Simulation summary

When Si2H2Cl4 (space group P21/c) (P = 4 GPa) is calculated with HSE06, the calculated energy gap is 5.47 eV.
We ran HSEsol on Co4AgRuAl4 (space group P2/m) and found that its calculated energy gap is 0.00 eV.
We ran HSE06 on Rb2MnF6 (space group P63mc) and found that its calculated energy gap is 5.78 eV.
When NaAlPH (space group P63mc) (P = 2.5 GPa) is calculated with HSE06, the calculated energy gap is 3.08 eV.
Experimentally, unstrained AuIn2 (Fm-3m) has a band gap of 0 eV (a metal, no gap). We ran LDA on AuIn2 (space group Fm-3m) (+1.6% uniaxial strain along [111], other dimensions held) and found that its calculated energy gap is 0.00 eV.
When Ga3In2As4Sb (space group R3m) is calculated with HSE06, the calculated energy gap is 0.00 eV.
We ran r²SCAN+rVV10 on Rb2ErInBr6 (space group P21/c) (remark: 4f levels left out) and found that its calculated energy gap is 3.35 eV.
We ran r2SCAN on Mn3STe2 (space group Imm2) (constrained to the Zn3STe2 lattice) and found that its calculated energy gap is 0.00 eV.
When In2ZrI6 (space group R-3) is calculated with HSE06, the calculated energy gap is 1.97 eV.
We ran HSE06 on K2USnSe4 (space group P2/m) and found that its calculated energy gap is 1.61 eV.
We ran HSE06 on Ba4P2S (space group Fd-3m) and found that its calculated energy gap is 1.76 eV.
Measurements on CaSiN2 (orthorhombic, Pbca) find an optical gap of 4.16 eV (approximate value, diffuse reflection spectrum). When CaSiN2 (space group I-42d) is calculated with GW (G0W0@HSE06), the calculated energy gap is 6.15 eV.
In the lab, CsBi4Te6 (C2/m) shows a band gap of 0.1 eV (powder, 295 K, infrared diffuse reflectance). We ran r²SCANh on CsBi4Te6 (space group C2/m) and found that its calculated energy gap is 0.96 eV.
When InGa (space group Fd-3m) is calculated with TPSS, the calculated energy gap is 0.00 eV.
In experiments on LaCrO3 (Pnma), the optical gap is 3.4 eV (orthorhombic, optical measurement). We ran r2SCAN on LaCrO3 (space group Pnma) and found that its calculated energy gap is 2.46 eV.
We ran r2SCAN on PbS2 (space group Fd-3m) and found that its calculated energy gap is 0.55 eV.